tetragonal Pt2Ni [I4/mmm, tetragonal] / PBEsol / lattice parameter along the a axis: 2.718 Å / lattice parameter c: 11.02 Å / density: 18.32 g cm⁻³ / mean nearest-neighbour (NN) spacing: 2.588 Å / mean separation ⟨d⟩ between nickel and its 12 closest neighbors: 2.631 Å
mawsonite Cu6Fe2SnS8, (001)-plane biaxial strain: +1.5% / r2SCAN (remark: not the ground state) / lattice parameter along the a axis: 7.706 Å / lattice parameter c: 5.205 Å / density: 4.664 g cm⁻³ / mean nearest-neighbour (NN) spacing: 2.306 Å / distance from iron to the closest atom in its first coordination shell: 2.314 Å / longest Fe–neighbour distance in the first coordination sphere: 2.322 Å; vs experiment: unstrained Cu6Fe2SnS8 (mawsonite, P-4m2): density = 4.66 g/cm³; unstrained Cu6Fe2SnS8 (mawsonite, tetragonal, P-4m2): a = 10.745 Å (larger tetragonal cell, c = 1071.1 pm)
orthorhombic Sn2SSe2Te [Imm2, orthorhombic], Sb at the Sn position (Sb_Sn) (next to 1 S, 3 Se and 2 Te), 1 out of 12 / r2SCAN / lattice parameter along the a axis: 7.665 Å / cell length b: 8.014 Å / lattice parameter c: 11.00 Å / ⟨d_NN⟩ (dopant site, 6-fold coordination): 2.835 Å / change in average atomic volume: -0.097 %
orthorhombic FeCo6Ni2 [Immm, orthorhombic] / r2SCAN (remark: doubtful: two programs disagree under PBEsol) / lattice parameter along the a axis: 2.450 Å / mean nearest-neighbour (NN) spacing: 2.430 Å
tetragonal Hf2Au [I4/mmm, tetragonal] / rVV10 / lattice parameter along the a axis: 3.263 Å / lattice parameter c: 11.790 Å; vs experiment: a = 3.231, c = 11.606 Å (C11b)
tetragonal MoV2 [I4_1/amd, tetragonal] / r2SCAN / lattice parameter along the a axis: 4.933 Å / lattice parameter c: 6.978 Å / density: 7.739 g cm⁻³ / mean nearest-neighbour (NN) spacing: 2.608 Å / mean separation ⟨d⟩ between molybdenum and its 16 closest neighbors: 2.925 Å
trigonal CsK2ScP2O8 [P-3m1, trigonal] / r2SCAN / lattice parameter along the a axis: 5.508 Å / lattice parameter c: 7.860 Å; vs experiment: a = 5.484, c = 7.916 Å (glaserite type)
monoclinic Pb8S6SeTe [P2/m, monoclinic], Bi at the Pb position (Bi_Pb) (site 3 of 4), 1 out of 16 / r2SCAN / lattice parameter along the a axis: 7.407 Å / cell length b: 4.327 Å / lattice parameter c: 14.15 Å / ⟨d_NN⟩ (dopant site, 6-fold coordination): 2.889 Å / change in average atomic volume: 0.072 %
monoclinic Fe10CoPd [C2/m, monoclinic] / r2SCAN / lattice parameter along the a axis: 8.242 Å / cell length b: 5.749 Å / lattice parameter c: 6.449 Å / density: 8.304 g cm⁻³ / mean nearest-neighbour (NN) spacing: 2.465 Å / conventional unit-cell parameter β: 108.7 degrees
monoclinic Ta2TiO6 [C2/m, monoclinic], C2/m chemical order, 67% hetero-pairs / r2SCAN / lattice parameter along the a axis: 9.094 Å / cell length b: 6.775 Å / lattice parameter c: 7.402 Å / density: 8.053 g cm⁻³ / mean nearest-neighbour (NN) spacing: 1.989 Å / conventional unit-cell parameter β: 113.8 degrees
Rb2Zn3(SeO3)4 [P21/c] / HSE06+D3 / lattice parameter along the a axis: 14.054 Å / cell length b: 7.001 Å / lattice parameter c: 14.536 Å / unit-cell angle β: 94.24 degrees
CdI2-type palladium ditelluride / PBEsol / lattice parameter along the a axis: 4.036 Å / lattice parameter c: 5.085 Å / density: 8.373 g cm⁻³ / mean nearest-neighbour (NN) spacing: 2.697 Å / mean separation ⟨d⟩ between palladium and its 6 closest neighbors: 2.697 Å; vs experiment: a = 4.037, c = 5.126 Å (Cd(OH)2 type, 293 K, X-ray powder diffraction), density = 8.29 g/cm³ (CdI2 type, polycrystal)
tetragonal Ce3Ni2B2N3 [I4/mmm, tetragonal] / r2SCAN / lattice parameter along the a axis: 3.563 Å / lattice parameter c: 20.20 Å / density: 7.788 g cm⁻³ / mean nearest-neighbour (NN) spacing: 2.012 Å / distance from nitrogen to the closest atom in its first coordination shell: 1.468 Å / longest N–neighbour distance in the first coordination sphere: 2.571 Å; vs experiment: a = 3.57, c = 20.25 Å (295 K, X-ray powder diffraction)
orthorhombic Ti5In [Cmmm, orthorhombic] / r2SCAN / lattice parameter along the a axis: 4.156 Å / cell length b: 12.54 Å / lattice parameter c: 4.109 Å / density: 5.493 g cm⁻³ / mean nearest-neighbour (NN) spacing: 2.871 Å / distance from indium to the closest atom in its first coordination shell: 2.922 Å
hexagonal potassium chromite [P6_3/mmc, hexagonal] / PBEsol (remark: not the ground state) / lattice parameter along the a axis: 3.050 Å / lattice parameter c: 11.70 Å
Al2Cu [Pmmm] / r2SCAN (remark: doubtful) / lattice parameter along the a axis: 2.657 Å / cell length b: 3.628 Å / lattice parameter c: 8.871 Å / mean nearest-neighbour (NN) spacing: 2.644 Å
tetragonal CaPdAlSi2 [I-4m2, tetragonal] / r2SCAN / lattice parameter along the a axis: 4.082 Å / lattice parameter c: 10.53 Å / density: 4.347 g cm⁻³ / mean nearest-neighbour (NN) spacing: 2.566 Å / distance from calcium to the closest atom in its first coordination shell: 3.116 Å / longest Ca–neighbour distance in the first coordination sphere: 3.331 Å
Ca2MgO3 [Immm], at 1.5 GPa / r2SCAN / lattice parameter along the a axis: 3.225 Å / cell length b: 4.656 Å / lattice parameter c: 9.757 Å / density: 3.456 g cm⁻³ / mean nearest-neighbour (NN) spacing: 2.235 Å / distance from oxygen to the closest atom in its first coordination shell: 2.186 Å
La3IrNi2Zn3, (10-10) film, about 12 Å thick (on the ordered crystal's own axes) / PBEsol / lattice parameter along the a axis: 3.993 Å / cell length b: 7.125 Å / mean nearest-neighbour (NN) spacing: 2.678 Å / thickness d from the bottommost to the topmost atom: 11.02 Å
monoclinic C2H12B2N2 [P2_1/c, monoclinic], pressure: 2 GPa / HSE06+D3 / lattice parameter along the a axis: 4.342 Å / cell length b: 6.485 Å / lattice parameter c: 9.428 Å / density: 1.212 g cm⁻³ / mean nearest-neighbour (NN) spacing: 1.110 Å / distance from hydrogen to the closest atom in its first coordination shell: 1.019 Å; vs experiment: C2H12B2N2 (P21/c): a = 4.576, b = 6.811 Å (single crystal, 100 K, single-crystal diffraction, on the paper's own axes)
cubic Hg3S2F2 [I2_13, cubic] / r2SCAN / lattice parameter along the a axis: 8.182 Å; vs experiment: a = 8.14 Å
zircon-type lutetium vanadate [I4_1/amd, tetragonal], Ir at the vanadium position (Ir_V), 1 out of 6 / r2SCAN / lattice parameter along the a axis: 7.024 Å / lattice parameter c: 6.281 Å / ⟨d_NN⟩ (dopant site, 4-fold coordination): 1.838 Å / change in average atomic volume: 1.308 %
monoclinic In6Ga2As7Sb [Cm, monoclinic] / r2SCAN / lattice parameter along the a axis: 7.415 Å / cell length b: 4.282 Å / lattice parameter c: 28.21 Å
monoclinic Sb2AsSe2 [C2/m, monoclinic] / r²SCAN+D3(BJ) / lattice parameter along the a axis: 11.11 Å / cell length b: 4.031 Å / lattice parameter c: 12.94 Å / density: 5.988 g cm⁻³ / mean nearest-neighbour (NN) spacing: 2.569 Å / conventional unit-cell parameter β: 114.2 degrees